Calculated properties

* zinc-blende boron arsenide: GFN1-xTB (tight binding) mean atomic volume 13.0 A^3/atom; vs measured: volume = 13.63 Å³/atom (diffraction)
* Ba2SiS8O28 [P21/c]: DFT-r2SCAN elastic constant C44 13.0 GPa, elastic constant C55 11.8 GPa, elastic constant C66 6.9 GPa, elastic constant C15 -1.6 GPa, elastic constant C25 -2.0 GPa, elastic constant C35 -2.0 GPa
* Sc2Hf3Co2 [C2/m]: DFT-r2SCAN N(EF) with SOC 0.66 per eV per atom, cohesive energy including spin-orbit coupling 5.22 eV atom⁻¹
* CaCo2GeC [Cmcm]: DFT-r2SCAN average interband dielectric loss factor ε″ over the 800–2500 nm band 24
* Cs2Sb2O5 [P1]: DFT-r2SCAN dNN(Sb–O) 1.85 Å, dNN(Cs–O) 2.97 Å
* RbAg2CeCl8 [P-1]: r2SCAN+rVV10 energy above the ground-state hull 80 meV atom⁻¹, crystal binding energy relative to isolated atoms 3.40 eV atom⁻¹, density 3.60 g/cc
* NiAu6Zn [P4/mmm]: DFT-r2SCAN elastic constant C11 197 GPa, elastic constant C12 122 GPa, elastic constant C13 143 GPa, elastic constant C33 182 GPa, elastic constant C44 35.0 GPa, elastic constant C66 17.1 GPa
* CdIn2S4 (cadmium indium sulfide) [I-42m], on the lattice of CdIn2Se4: r2SCAN+SOC theoretical bandgap energy 1.57 eV; vs measured: unstrained CdIn2S4 (thiospinel, Fd-3m): band gap = 2.3 eV (powder, UV-vis/NIR diffuse reflectance)